DFT results

| crystal | space group | case | lab value | theory | electronic specific-heat coefficient γ [mJ/(mol K²)] |
|---|---|---|---|---|---|
| trigonal TaPd2P2 | P-3m1 | keeping the ZrPd2P2 lattice | - | PBEsol+DMFT | 5.520 |
| Ru2CuAl3 | P3m1 | - | - | PBEsol+DMFT | 9.114 |
| cubic Ta3NbCo8Ga4 | Pm-3m | - | - | PBEsol+DMFT | 90.86 |
| monoclinic Ni3AgSb2Bi | Cm | - | - | PBEsol+DMFT | 8.540 |
| YFe2Ge2 | I4/mmm | - | Sommerfeld coefficient 100 mJ/(mol K²) (roughly) | PBEsol+DMFT | 21.415 |
| HfZrNi2Si4 | P4mm | - | - | PBEsol+DMFT | 10.696 |
| cubic Pd3In | Pm-3m | +1.2% equibiaxial strain in (110) | - | PBEsol+DMFT | 4.556 |
| trigonal Ni2PtAl3 | P3m1 | +1% equibiaxial strain in (10-10) | - | PBEsol+DMFT | 8.208 |
| orthorhombic VFeCoRh | Pmmm | - | - | PBEsol+DMFT | 22.424 |
| tetragonal Mn4Fe3CoAl4 | I4mm | - | - | PBEsol+DMFT | 157.0 |
| orthorhombic Ru3Al2Si | Cmmm | +1.5% equibiaxial strain in (100) | - | PBEsol+DMFT | 9.408 |
| trigonal BaRh2O6 | P-31m | - | - | PBEsol+DMFT | 9.045 |
| orthorhombic MgZr3Ir2NiGa2 | Amm2 | - | - | PBEsol+DMFT | 12.627 |
| orthorhombic V2TiMoS8 | Pmm2 | - | - | PBEsol+DMFT | 35.06 |
| monoclinic Zr2Ti2C3 | C2/m | (010) facet, 4.8-Å-thick slab | - | PBEsol+DMFT | 10.213 |
| rhombohedral TaPd2Au | R-3m | - | - | PBEsol+DMFT | 5.672 |